Computed values

1. B2 ScIr in Pm-3m: r2SCAN+rVV10 formation energy per atom -1.10 eV/atom [expt.: formation enthalpy -180 kJ/mol (by direct synthesis calorimetry)]
2. Cs6 Hf1 S4 in No. 186: r2SCAN+rVV10 electron population outside the atomic regions per formula unit 0.20
3. Ba2 Mg1 Se6 Sr1 Zn2 in No. 12: DFT (PBEsol) calculated lowest direct band-gap energy E_dir 2.109 eV
4. Cr1 P1 Ta1 in No. 62: DFT (r2SCAN) highest phonon frequency ω_max 437 cm⁻¹, mean vibrational frequency 255 cm⁻¹, equivalent Debye temperature for the first phonon frequency moment 489 K, maximum phonon gap 39 cm⁻¹, energy of zero-point lattice vibrations 47.4 meV per atom, specific heat at constant volume at 298 K 0.246 J/g·K
5. Au1 Co1 Ga4 Sc2 in No. 38: DFT (r2SCAN) elastic tensor component C11 152 GPa, elastic tensor component C12 112 GPa, elastic tensor component C13 69.0 GPa, elastic tensor component C22 195 GPa, elastic tensor component C23 70.8 GPa, elastic tensor component C33 204 GPa
6. Hf3Co2RhGa3 in P-62m: DFT (r2SCAN) Ga 4s orbital occupancy per atom 1.1, occupied Ga 4s band centre relative to E_F -7.14 eV, Ga 4p orbital occupancy per atom 2.4, occupied Ga 4p band centre relative to E_F -3.07 eV
7. Fm-3m NiSi2(110) on Ama2 Sr2GeSe4(010), fit 2: r2SCAN+rVV10 minimum distance across the interface d_min 2.52 angstrom, interface dipole Δ 0.965 eV
8. Bi1 Fr1 Po2 in No. 166: r2SCAN+rVV10 minimum Bi–Po interatomic distance 3.24 angstrom, minimum Fr–Po interatomic distance 3.92 angstrom
9. Al4 Au2 Ga1 La1 in No. 129: DFT (r2SCAN) unscreened Drude plasma energy 4.68 eV, lowest unscreened intraband plasma energy over electric-field directions 2.92 eV, lowest-energy plasmon 13.75 eV, solar absorptivity of the opaque material 42 %, luminous transmittance of a 10 nm thick film 26 %, width of the energy range where the principal components of Re ε differ in sign 0.00 eV
10. C1 Sb1 Sc2 in No. 194: DFT (r2SCAN) plasma frequency 4.52 eV, rms Fermi velocity ⟨v_F²⟩^(1/2) 7.28 ×10⁵ m/s, ρ_0 × λ 20.8 ×10⁻¹⁶ Ω m², ħω_p,min 1.30 eV, highest plasma frequency ω_p in any direction 5.46 eV, ρλ along the most favorable axis 14.6 ×10⁻¹⁶ Ω m²
11. Pd5 Pt6 Ta1 in No. 71: DFT (r2SCAN) Ta 5d projected DOS at the Fermi level (states/eV per Ta atom) 0.38, Pd 4d projected DOS at the Fermi level (states/eV per Pd atom) 1.00, Pt 5d projected DOS at the Fermi level (states/eV per Pt atom) 1.02
12. As4 Cd1 Si2 Zn1 in No. 82, p-type conduction: HSE06+SOC maximum PF/τ at 300 K 9.7 ×10¹⁰ W/(m K² s), maximum PF/τ at 600 K 35 ×10¹⁰ W/(m K² s), maximum PF/τ at 900 K 63 ×10¹⁰ W/(m K² s)
13. high tridymite (silica), electrons in the conduction band: r2SCAN+SOC maximum PF/τ at 300 K 3.4 ×10¹⁰ W/(m K² s), maximum PF/τ at 600 K 9.2 ×10¹⁰ W/(m K² s), maximum PF/τ at 900 K 17 ×10¹⁰ W/(m K² s)
14. B10 Co1 Th2 in No. 55: DFT (r2SCAN) calculated energy gap including spin-orbit interaction 0.00 eV
15. Zr2V3Ru in P63/mmc, (10-11) surface, ending in half a plane of Ru over ZrV: DFT (r2SCAN) specific surface energy 2.51 J m-2
16. Ga2 Po1 Se4 in No. 87: r2SCAN+rVV10 minimum Ga–Se interatomic distance 2.43 angstrom, minimum Po–Se interatomic distance 2.89 angstrom